Simulation summary

crystal & space group & case & method & cell volume per atom [A^3/atom] & experiment \\
\hline
Ga1 In5 P4 Sb2 & C222 & under uniaxial strain of -0.5% in the [010] direction & PBEsol & 27.2 & - \\
zinc blende ZnTe & - & - & LDA & 27.3 & volume = 28.22 Å³/atom (diffraction) \\
Al1 In1 V6 & Pm$\bar{3}$ & - & r²SCAN & 15.1 & - \\
Ba1 Co4 P4 Y1 & P4/mmm & pressurized to 3 GPa & PBEsol & 14.8 & - \\
InBr & Cmcm & - & revTPSS & 31.1 & volume = 32.67 Å³/atom (diffraction) \\
Sc5TiPd6 & Immm & - & r²SCAN & 17.6 & - \\
Al2 Ca3 Ga4 O14 Sr1 & Cm & - & HSE06 & 15.6 & - \\
Ba1 H3 N3 Na1 O6 P3 & C2/m & - & r²SCAN & 11.8 & volume = 11.78 Å³/atom (diffraction) \\
Co3 Cu8 Ni2 & R$\bar{3}$m & - & r²SCAN & 11.1 & - \\
BaSrNb2O6 & Fm-3m & at 5 GPa & HSE06 & 13.0 & - \\
Cd2 P1 Rh3 & P4$_{1}$32 & - & r²SCAN & 15.5 & - \\
As2 Au1 Ba1 Ca1 & Cmc2$_{1}$ & spin-unpolarized & r²SCAN & 27.0 & - \\
CaPt3 & Pm-3m & - & r²SCAN & 16.8 & - \\
C4 Mo1 Zr3 & I4/mmm & - & HSE06 & 12.0 & - \\
Ir1 Ru1 Si2 Y1 & I$\bar{4}$m2 & - & r²SCAN+SOC & 16.4 & - \\
strontiofluorite (SrF$_{2}$) & - & - & r²SCAN+rVV10 & 16.0 & volume = 15.54 Å³/atom (diffraction) \\
Al3 Ga2 In1 P6 & P$\bar{4}$m2 & - & PBEsol+D3 & 21.0 & - \\
Br4 Hg1 Li1 Rb1 & P2$_{1}$/m & - & r²SCAN+rVV10 & 30.4 & - \\
VWIrCu & Pmmm & - & vdW-DF-cx & 13.5 & - \\
As3 Rb1 Zn4 & P4/mmm & - & r²SCAN+rVV10 & 21.9 & volume = 22.52 Å³/atom (200 K, diffraction) \\
O6 Ru1 Sr3 & C2/m & under uniaxial strain of -1% in the [100] direction & r²SCAN & 14.6 & - \\
Al1 Li2 O4 Y1 & I$\bar{4}$2m & - & HSE06 & 10.2 & - \\
Cs2 Pa3 Rb1 S8 & P1 & - & r²SCAN+rVV10 & 34.4 & - \\
Al1 Se4 V2 & P$\bar{1}$ & - & r²SCAN+rVV10 & 19.6 & - \\